r²SCAN+rVV10 with HSE06 band edges gives tetragonal MoO$_2$(100)/SrSi$_6$N$_8$(010) (remark: this method failed a lab check: a barrier's change between two metals on one substrate) a Schottky barrier Φ$_n$ of 2.04 eV and a Schottky barrier Φ$_p$ of 2.41 eV.
r²SCAN+rVV10 predicts that C$_7$H$_9$NO$_2$S (P1) has an atomic volume of 9 Å³/atom. Measurements on it find a volume of 10.14 Å³/atom (295 K, diffraction).
r2SCAN gives IrAsS (Pca2$_1$) a mean phonon frequency ⟨ω⟩ for Ir atoms of 162 cm^-1, a mean phonon frequency ⟨ω⟩ for As atoms of 241 cm^-1 and a mean phonon frequency ⟨ω⟩ for S atoms of 345 cm^-1.
r²SCAN+U+rVV10 gives triclinic RbLi2MnCl6 (P1) an atomic volume of 24 Å³/atom.